At the r²SCAN+rVV10 level, neutral V_F (2-fold site) in tetragonal PbF4 (I4/mmm, tetragonal) (25-atom simulation cell, Pb-rich chemical potentials) (remark: doubtful: it includes the strain energy of another functional's geometry) shows an E_form of 0.68 eV.
According to PET-OMAD-S (machine-learned potential), tetragonal AlAg (I41/amd, tetragonal) has an average volume per atom of 16.1 A^3/atom. As measured, AlAg (R-3m) has a volume of 17.18 Å³/atom (diffraction).